First-principles data

At the BEEF-vdW level, CuAl2-type FeSn2 shows a volume of 20 Å³ per atom. When it is measured, the volume is 18.97 Å³/atom (diffraction).

At the r²SCAN level, CoGa2 [Fddd] shows a colour CIELAB (L*) of 69, a colour CIELAB (a*) of 1, a colour CIELAB (b*) of -4 and a colour CIELAB (C*) of 4.

According to r²SCAN+rVV10, BaAlPbH [P3m1] has an energy above hull of 0.0 meV/atom, a cohesive energy of 3.41 eV/atom, a density of 6.24 g/cm³ and a formation energy with spin-orbit coupling of -0.565 eV/atom.

At the r²SCAN+rVV10 level, MgZnTe2 [I-42d] shows an electron density of states mass of 0.16 m_e, an effective density of conduction states at 300 K of 1.7e+18 per cm³, a distance to the next conduction band of 0.28 eV, a hole mass of 0.69 m_e, a hole density of states mass of 1.7 m_e and an effective density of valence states at 300 K of 5.5e+19 per cm³.

According to HSE06, Rb2ZnSiTe4 [I-42m] has a net magnetic moment of 0.0 μB per atom.

At the r²SCAN level, ScZnIn2 [Ama2] shows a reflectance (450 nm) of 55 %, a reflectance (550 nm) of 66 %, a reflectance (633 nm) of 66 % and a reflectance (650 nm) of 66 %.

According to r²SCAN+rVV10, ZnF2 (101) covered by Al (111) (remark: this method failed a lab check: work of separation) has a work of separation of 1.03 J/m².

At the r²SCAN level, Cu3Au3As2 [Fmmm] (remark: doubtful: the cell and its end members may not have kept one structure) shows an energy of mixing from Cu3As and Au3As in the Pm-3m structure of -4.478 meV/atom.

According to r²SCAN, schreibersite (Fe3P) has an elastic constant (C16) of 5.5 GPa.

At the r²SCAN level, NaLiZn3O4 [Cm] shows a shear modulus of 40.6 GPa, a Young's modulus of 107 GPa, a Poisson ratio of 0.31, a density of 4.71 g/cm³, a hydrostatic bulk modulus of 94.4 GPa and a universal anisotropy index of 0.48.

At the r²SCAN level, NaHg2AcF8 [P2/m] shows a volume of 16 Å³ per atom.

According to r²SCAN, La3Ni2Sn7 [Cmmm] has a mean Bader basin volume (La) of 23.7 Å³, a mean Bader basin volume (Ni) of 16.8 Å³ and a mean Bader basin volume (Sn) of 27.8 Å³.